| Crystal | Symmetry | Case | Theory | Remark | Result | observed |
|---|---|---|---|---|---|---|
| LaFeNi4 | P6/mmm, hexagonal | - | r²SCAN | - | volume 14.4 Å³ per atom | - |
| rocksalt BaS | - | biaxial ε∥ = +1.5%, (111) plane | GGA-PBEsol | - | volume 32.4 Å³ per atom | unstrained BaS (Fm-3m): volume = 32.58 Å³/atom (diffraction) |
| GeSiN2O | P21, monoclinic | biaxial ε∥ = +1.5%, (100) plane | r²SCAN | doubtful | directional harmonic mean hole mass ⟨1/mh*⟩⁻¹ 5.558 m0 | - |
| K3Be2F7 | P-421m, tetragonal | spin polarisation off | r²SCAN+rVV10 | - | ρ 2.28 g/cm^3; cohesive energy 4.72 eV atom⁻¹ | - |
| Sc2Ni2Si | Fdd2 | - | r²SCAN | - | ρ 5.08 g/cm^3; energy relative to competing phases 34 meV atom⁻¹; cohesive energy 5.11 eV atom⁻¹; Fermi-level density of states 0.51 per eV per atom | - |
| hexagonal LaCl3 | - | - | r²SCAN0 | - | magnetic moment per atom 0.00 μB per atom | - |
| Fe5Co3Ni2 | P4/mmm | - | LDA | - | electronic density of states near the Fermi level (within about 0.2 eV) 1.127 states/eV per atom; spin polarization near the Fermi level -63.64 %; highest spin magnetic moment among all atomic sites 2.635 μB | - |
| Sr2TiMoO6 | I4/m, tetragonal | - | r²SCAN+U | - | largest local moment 1.02 μB; volume magnetization μ0M 0.00 T; energy advantage of parallel spin alignment over the best alternative arrangement -51 meV per magnetic atom | - |
| NOCl2 | P21, monoclinic | - | PBE+D3 | - | volume 23.1 Å³ per atom | - |
| CuAl2O4 | P-1, triclinic | - | r²SCAN | - | magnetic moment per atom 0.00 μB per atom | - |
| NaMnFeAs2 | P42/mmc, tetragonal | - | r²SCAN | - | magnetic moment per atom 0.00 μB per atom | - |
| AlB2N3 | R32, rhombohedral | - | r²SCAN | - | computed smallest valence-to-conduction band gap at the same k-point 2.727 eV | - |